First-principles data

Calculations on Sc5Ni2Ge (I4/mcm) with DFT-r2SCAN yield a field gradient Vzz (Ni) of -3.92 ×10²¹ V/m², a field gradient's asymmetry (Ni) of 0.92, a quadrupole coupling size (Ni) of 15.4 MHz, a highest NQR line (Ni) of 8.70 MHz, a field gradient Vzz (Ge) of -0.61 ×10²¹ V/m² and a field gradient's asymmetry (Ge) of 0.00.
Calculations on CoPtSe4 (C2/m) with r2SCAN+rVV10 yield a plasma frequency of 3.48 eV, a rms Fermi velocity of 6.25 ×10⁵ m/s, a resistivity times mean free path of 26.7 ×10⁻¹⁶ Ω m², a lowest plasma frequency of 2.66 eV, a highest plasma frequency of 4.02 eV and a resistivity times mean free path along best axis of 19.9 ×10⁻¹⁶ Ω m².
With DFT-r2SCAN, we obtain for Hf6PtBi2 (P-62m) (remark: metallic, and in good metals electrons carry most of the heat) a bulk over shear modulus of 2.03, a longitudinal sound speed of 3.84 km/s, a transverse sound speed of 2.09 km/s, a mean sound speed of 2.34 km/s, a Debye temperature of 248 K and a minimum lattice thermal conductivity of 0.57 W/(m K).
Calculations on Na(110) (Im-3m) on a ZnSe(110) (F-43m) substrate with r2SCAN+rVV10 (remark: this method failed a lab check: work of separation) yield a work of separation of 0.63 J/m².
Calculations on Ca6PtP2 (No. 189) with r2SCAN+rVV10 yield a states at Fermi level with spin-orbit coupling of 0.50 per eV per atom and a cohesive energy with spin-orbit coupling of 3.84 eV/atom.
In experiments on SrHfO3 (Pnma), the band gap is 6.1 eV (film, spectroscopic ellipsometry). Calculations on SrHfO3 (No. 63) ((001) in-plane biaxial strain of +1.5%) with optB86b-vdW yield a calculated smallest direct gap of 3.219 eV.
Calculations on n-type conduction in Bi3O4Cl (No. 15) with HSE06 with spin–orbit coupling yield a Seebeck coefficient at 900 K (doping 1e+18 per cm³) of -610 μV/K, a Seebeck coefficient at 900 K (doping 1e+19 per cm³) of -413 μV/K, a Seebeck coefficient at 900 K (doping 1e+20 per cm³) of -226 μV/K and a Seebeck coefficient at 900 K (doping 1e+21 per cm³) of -87 μV/K.
With DFT-HSE06, we obtain for TlNiO3 (No. 62) a calculated gap of one spin of 2.26 eV.